Simulation summary

Formula  Space group  System  Functional  Remark  Result  observed
CaLa2AlO  P4/mmm  -  DFT-r2SCAN  metallic, and in good metals electrons carry most of the heat  electronic part of the thermal conductivity at room temperature derived from the electrical resistivity via the W–F law 19 W m-1 K-1; B/G 1.59; longitudinal wave speed c_L 4.96 km/s; shear-wave speed c_s 2.90 km/s; Debye sound velocity v_D 3.22 km/s; characteristic Debye temperature Θ 330 K; minimum lattice contribution to the thermal conductivity 0.71 W m-1 K-1  -
Sr3Au11  Immm  -  DFT-r2SCAN  -  CIE 1976 lightness 79; color coordinate a* 9; CIELAB b* (+ yellow, − blue) 9; colour coordinate C* (CIELAB) 13  -
Li3MnNbO6  C2  -  r2SCAN+U  -  hull distance 54 meV/atom; crystallographic density D_x 4.08 g/cm³  -
CaBe2Ge2-type UCo2P2  -  -  DFT-r2SCAN  -  rms displacement of U along c at 298 K 0.061 angstrom; 298 K rms displacement ⟨u_⊥c²⟩^(1/2) of uranium atoms 0.059 angstrom; rms displacement of Co along c at 298 K 0.062 angstrom; 298 K rms displacement ⟨u_⊥c²⟩^(1/2) of cobalt atoms 0.065 angstrom; rms displacement of P along c at 298 K 0.063 angstrom; 298 K rms displacement ⟨u_⊥c²⟩^(1/2) of phosphorus atoms 0.067 angstrom  -
WRh9Ga2  P4/mmm  -  DFT-r2SCAN  -  Im ε_inter at ħω = 0.5 eV 100; Im ε_inter at ħω = 0.75 eV 58; Im ε_inter at ħω = 1 eV 56; Im ε_inter at ħω = 1.25 eV 49; Im ε_inter at ħω = 1.5 eV 45; Im ε_inter at ħω = 2 eV 36  -
Tl2PbZrSe4  C2/c  -  DFT-HSE06  -  calculated min. direct gap 1.81 eV; calculated band gap with SOC 0.88 eV  -
amorphous W53Y47 alloy  -  -  DFT-r2SCAN  a learned potential made the glass; the alloy has partly unmixed  mass density ρ_m 9.76 g/cm³  -
FeNiP  P4/nmm  -  DFT-r2SCAN  -  Fe 3d electron count per atom (filled states) 6.9; barycentre of the filled part of the Fe 3d band referenced to the Fermi energy -2.83 eV; Ni 3d electron count per atom (filled states) 8.8; barycentre of the filled part of the Ni 3d band referenced to the Fermi energy -2.32 eV; P 3p electron count per atom (filled states) 3.8; barycentre of the filled part of the P 3p band referenced to the Fermi energy -5.60 eV  -
Nb4RuMo3  P4/mmm  -  AM05  -  volume per atom 16.0 Å³ per atom  -
C7H3NO4Pb(011) surface  P2_1/c  top layer H (out of C2O2H3), then H (out of ONH), C, half a layer of C, PbO, ON (out of ONH), Pb, C2O2H2 (out of C2O2H3) and OH, from the bulk band edges  DFT-HSE06  -  surface ionisation energy 6.75 eV  -
SrAg2BiF8  P-1  -  vdW-DF-cx  -  average DOS within approximately ±0.4 eV of the Fermi level 0.531 states/eV per atom  -
Y2H2Te3Se  Pm  -  HSE06+D3  -  largest normal-mode wavenumber at the simulation cell's Brillouin-zone center 2128 cm^-1; excess enthalpy over a mechanical mixture of P21/m YHSe2 and P21/m YHTe2 13.91 meV/atom  -
Co3Be2Si  P-3m1  -  DFT-r2SCAN  -  λ at the reflectance dip 450 nm; dip reflectance 43 %  -
Rb3TbSc2Se6  C2/m  -  r2SCAN+rVV10  -  Rb 4p electron count per atom (filled states) 6.0; occupied Rb 4p band centre relative to the VBM -10.82 eV; Tb 5d electron count per atom (filled states) 1.8; Sc 3d electron count per atom (filled states) 1.6; Se 4p electron count per atom (filled states) 4.9; occupied Se 4p band centre relative to the VBM -1.78 eV  -
cubic antiperovskite Ca3BiN  -  -  r2SCAN+rVV10  -  calculated min. direct gap 0.69 eV  -
Ti3CTe  Cmcm  -  DFT-r2SCAN  -  rigidity modulus 71.4 GPa; modulus of elasticity in tension 182 GPa; transverse contraction ratio 0.28; crystallographic density D_x 6.13 g/cm³; incompressibility K 130 GPa; elastic anisotropy index Aᵁ 0.68  -
Cr4V2O9  P-3c1  -  r2SCAN+U  -  hull distance 8 meV/atom; crystallographic density D_x 5.09 g/cm³  -
3R-CaSi2  -  -  optB86b-vdW  -  volume per atom 22.1 Å³ per atom  CaSi2 (P-3m1): volume = 22.25 Å³/atom (diffraction)
hexagonal BeO(11-20) deposited on cubic ScPtSb(100), coincidence cell 2  -  -  r2SCAN+rVV10 with HSE06 band edges  -  valence band offset (film relative to the substrate) -5.28 eV; conduction band offset (film relative to the substrate) 3.54 eV  -
Sc4Bi2SbAs  P2/m  -  r2SCAN+rVV10  -  R(450 nm) 49 %; R(550 nm) 42 %; R(633 nm) 41 %; R(650 nm) 41 %  -
Sc2Rh4GaGe  P4/mmm  -  DFT-r2SCAN  -  ΔE_f -0.96 eV/atom  -
CaAgCl6  R-3m  -  DFT (LDA)  -  calculated band gap 0.00 eV  -
ZrMoSe4  P-6m2  -  BEEF-vdW  -  Hill shear modulus 13.09 GPa; VRH Young's modulus 33.46 GPa; elastic constant C11 112.9 GPa; elastic constant C12 43.00 GPa; elastic constant C13 2.42 GPa; elastic constant C33 14.48 GPa  -
SrAg2PbCl8  P-1  -  r2SCAN+rVV10  -  Ag 4d electron count per atom (filled states) 9.5; occupied Ag 4d band centre relative to the VBM -3.32 eV; Pb 6s electron count per atom (filled states) 2.0; occupied Pb 6s band centre relative to the VBM -6.34 eV; Pb 6p electron count per atom (filled states) 1.2; Cl 3p electron count per atom (filled states) 5.5  -
MgAuZn2  I-4m2  -  DFT-r2SCAN  -  real part of the dielectric function at 633 nm -27; ε″(633 nm) 24  -
MoP  I41md  (110) surface, 6.8 Å film  DFT-r2SCAN  -  surface energy 2.04 J/m²  -
TiPd4Pt3  Immm  -  DFT-r2SCAN  -  volume per atom 15.0 Å³ per atom  -
Rh5In4Ga  P4/mmm  -  DFT-r2SCAN  -  electronic density of states at the Fermi level N(E_F) 0.29 per eV per atom  -
MgZrTiO5  Cmc2_1  at p = 2 GPa  DFT-PBEsol  -  calculated smallest direct gap 3.417 eV  -
hexagonal Sb2Te  P-3m1  +3% (0001) biaxial strain  rVV10  without LO-TO splitting  ω_max(Γ) 151 cm^-1  Sb2Te (P-3m1): highest zone-centre phonon = 162 cm⁻¹ (film, Raman at room temperature)
YSc3S6  P21/m  holes  HSE06 with spin–orbit coupling  -  S at carrier concentration 1e+18 cm⁻³ and T = 300 K 469 μV/K; S at carrier concentration 1e+19 cm⁻³ and T = 300 K 274 μV/K; S at carrier concentration 1e+20 cm⁻³ and T = 300 K 104 μV/K  -
TaSi  Immm  (011) surface, ending in Si over Ta  DFT-r2SCAN  -  surface energy 2.13 J/m²  -